ordered Cd0.2Zn0.8S (#160), temperature: 300 / DFT-r2SCAN / lattice thermal conductivity κL in the c direction at 300 K from the phonon BTE with the r2SCAN functional 8.35 W/m-K / lattice thermal conductivity enhancement on isotopic purification at 300 K (r2SCAN) 5.4 %
BeGeN2 (P-4m2), temperature: 300 / DFT-r2SCAN / lattice thermal conductivity κL in the c direction at 300 K from the phonon BTE with the r2SCAN functional 67.30 W/m-K
BN (F-43m), temperature: 300 / DFT-r2SCAN / lattice thermal conductivity κL in the c direction at 300 K from the phonon BTE with the r2SCAN functional 849.76 W/m-K; vs experimental value: thermal conductivity = 6 W/(cm K) (cubic, 300 K)
ordered Mg0.25Cd0.75Se (#215), temperature: 300 / r2SCAN+rVV10 / lattice thermal conductivity κL in the c direction at 300 K from the phonon BTE with the r2SCAN functional 4.76 W/m-K
CuGa2AsSe2 (#119), temperature: 300 / DFT-r2SCAN / lattice thermal conductivity κL in the c direction at 300 K from the phonon BTE with the r2SCAN functional 7.21 W/m-K
2H-MoSe2 (#194), temperature: 300 / r2SCAN+rVV10 / lattice thermal conductivity κL in the c direction at 300 K from the phonon BTE with the r2SCAN functional 3.12 W/m-K; vs experimental value: thermal conductivity = 2.5 W/(m K) (along c, 295 K, time-domain thermoreflectance)
KNaSnSi3As6 (C2/c), temperature: 300 / DFT-r2SCAN / lattice thermal conductivity κL in the c direction at 300 K from the phonon BTE with the r2SCAN functional 0.37 W/m-K
alumotantite (AlTaO4), temperature: 300 / DFT-r2SCAN / lattice thermal conductivity κL in the c direction at 300 K from the phonon BTE with the r2SCAN functional 12.63 W/m-K; vs experimental value: AlTaO4 (C2/m): thermal conductivity = 3.9 W/(m K) (polycrystal, 94.5% dense, 298 K, laser flash with DSC heat capacity)